Crystal	Symmetry	System	measured	Theory	Remark	Result
La2Co4Si3Ge	Amm2	-	-	PBEsol	doubtful: it relaxed to a cell whose proportions differ from the given one's by over 8%	calculated band gap 0.00 eV
gadolinium copper oxide Gd2CuO4	No. 64	-	-	r2SCAN	-	root-mean-square displacement of Gd along one axis at 298 K 0.074 angstrom; root-mean-square displacement of Cu along one axis at 298 K 0.071 angstrom; root-mean-square displacement of O along one axis at 298 K 0.088 angstrom
barium lanthanum ruthenium oxide Ba2LaRuO6	No. 148	+0.8% uniaxial strain parallel to [1-100]	unstrained Ba2LaRuO6 (P-1): ordered moment 1.96 μB (powder, for Ru, neutron diffraction)	vdW-DF2	-	maximum spin magnetic moment on a single atom 1.907 μB
cesium bismuth oxide CsBiO2	No. 15	electrons as charge carriers	-	HSE06 + SOC	-	S (600 K, doping 1e+18 cm⁻³) -669 μV/K; S (600 K, doping 1e+19 cm⁻³) -471 μV/K; S (600 K, doping 1e+20 cm⁻³) -276 μV/K; S (600 K, doping 1e+21 cm⁻³) -100 μV/K
scandium chromium nitride ScCrN2	No. 166	(10-11) slab, terminated by half a plane of N over half a plane of Cr, half a plane of N and Sc	-	r2SCAN	-	surface energy σ 2.92 J m-2
calcium-intercalated graphite (C6Ca)	-	electrons as charge carriers	-	HSE06 + SOC	-	S (300 K, doping 1e+18 cm⁻³) -2 μV/K; S (300 K, doping 1e+19 cm⁻³) -2 μV/K; S (300 K, doping 1e+20 cm⁻³) -2 μV/K; S (300 K, doping 1e+21 cm⁻³) -1 μV/K
Na2CaThSe4	P2/m	-	-	r²SCAN+rVV10	-	conduction-band density-of-states effective mass 1.0 m0; effective density of states for electrons at T = 300 K 2.5e+19 cm^-3; spacing of the two lowest CBs 0.86 eV; effective mass of a hole (m*_h) 1.7 m0; m_h* (DOS) 4.2 m0; effective density of states in the valence band at 300 K 2.1e+20 cm^-3
La-Sc-Ga compound LaScGa2	No. 123	-0.5% uniaxial strain parallel to [001]	-	HSE06	-	density of states within about 0.2 eV of the Fermi energy 0.450 states/eV per atom; Fermi-surface average of v_F 5.000 10⁵ m/s
MgRh6Bi4	P-6m2	-	-	r2SCAN	-	mean atomic volume 19.3 A^3/atom
BiSb2Te4	No. 166	-	-	r²SCAN+rVV10	-	E_f -0.10 eV atom⁻¹
La-Ir-Ag-Zn compound La2IrAgZn4	No. 38	-	-	r2SCAN	-	principal component of the electric field gradient at the silver site 12.8 ×10²¹ V/m²; electric field gradient asymmetry η at the silver nucleus 0.14
Ag-Au-Sn compound AgAu2Sn2	No. 71	-	-	r2SCAN	-	N(E_F) with SOC 0.38 per eV per atom
zirconium cobalt silicide ZrCoSi	No. 62	(100) plane strained biaxially by +1.5%	-	HSE06	-	calculated band gap 0.00 eV
Mg-Sn compound MgSn	No. 12	-	-	r2SCAN	-	spectral width of the indefinite-permittivity range 0.00 eV; mean imaginary part of the interband dielectric function from 800 to 2500 nm 29
Ca-Mg-Pd compound Ca3Mg2Pd4	No. 12	-	-	r2SCAN	-	bulk modulus B 57 GPa
calcium rhodium aluminum silicide Ca3RhAl3Si2	No. 189	-	-	r2SCAN	-	Re ε_r at 633 nm wavelength 6.0; imaginary permittivity ε″ at 633 nm 18
C12H12Ho2N2O16	No. 2	-	-	HSE06	4f levels left out	calculated E_g (direct) 4.87 eV
francium antimonide FrSb	No. 19	-	-	r²SCAN+rVV10	-	energy above the hull (EAH) 0.0 meV per atom; ρ 5.91 g/cm3; E_form (SOC) -0.565 eV atom⁻¹
strontium silver arsenide SrAg4As2	No. 136	-	-	r2SCAN	-	principal component of the electric field gradient at the arsenic site -16.8 ×10²¹ V/m²; electric field gradient asymmetry η at the arsenic nucleus 0.53; magnitude of the As quadrupole coupling constant 126 MHz; max. NQR freq. (As) 66.1 MHz
Al6C3N2	No. 166	-	-	Boltzmann equation in r²SCAN	without scattering by electrons	κ_L,max/κ_L,min at 300 K (r2SCAN, BTE) 1.64; lowest directional κ_L at 300 K (r2SCAN, phonon BTE) 27.34 W m⁻¹ K⁻¹; mean phonon thermal conductivity at 300 K calculated with the r2SCAN functional 39.1 W m⁻¹ K⁻¹
cubic O3PbTi	-	-	-	r2SCAN	-	m_e* 0.76 m0
Rh4SbSi3	No. 6	-	-	r2SCAN	-	stiffness matrix element C46 -0.7 GPa
NaZn2InTe4	I-42m	-	-	r²SCAN+rVV10	-	E_f -0.57 eV atom⁻¹
iron zinc gallium carbide Fe4ZnGaC2	No. 187	-	-	r2SCAN	-	d ln M/d ln V 0.65; bulk modulus under hydrostatic loading 186 GPa
CaB4O7	Pmn21	-	-	HSE06	-	magnetic moment 0.00 μB per atom
potassium lutetium sulfide KLuS2	No. 166	temperature: 600 K	-	r2SCAN	-	100 × F_cubic/F_harmonic at classical thermal displacements 28; percent 4-phonon contribution to τ⁻¹ of heat-carrying phonons 13; percentage of lattice thermal conductivity from wave-like tunnelling 5
niobium manganese arsenide NbMnAs2	No. 62	-	-	r2SCAN	-	magnitude of the Mn quadrupole coupling constant 10.8 MHz; max. NQR freq. (Mn) 3.21 MHz
orthorhombic LaO3Y	No. 62	(001) plane strained biaxially by +1.2%	-	r2SCAN	-	longest Y bond length in the first coordination shell 2.315 angstrom; out-of-plane strain normal to (001) -1.039 %
CoPS	No. 14	-	-	r²SCAN+rVV10	-	mean atomic volume 13.3 A^3/atom
silver copper fluoride AgCuF4	No. 140	-	-	r²SCAN+U	-	interband part of Im ε(ω) at a photon energy of 0.5 eV 13; interband part of Im ε(ω) at a photon energy of 0.75 eV 5.0; interband part of Im ε(ω) at a photon energy of 1 eV 1.4; interband part of Im ε(ω) at a photon energy of 1.25 eV 3.7; interband part of Im ε(ω) at a photon energy of 1.5 eV 1.2; interband part of Im ε(ω) at a photon energy of 2 eV 0.29
Nb3Al2N	P4132	(111) surface, ending in Nb (out of Nb3N) over Al	-	r2SCAN	-	workfunction 4.07 eV
titanium gallium carbide Ti3GaC	No. 221	(001) plane strained biaxially by +3%	-	PBEsol+SOC	-	density of states within about 0.2 eV of the Fermi energy 0.723 states/eV per atom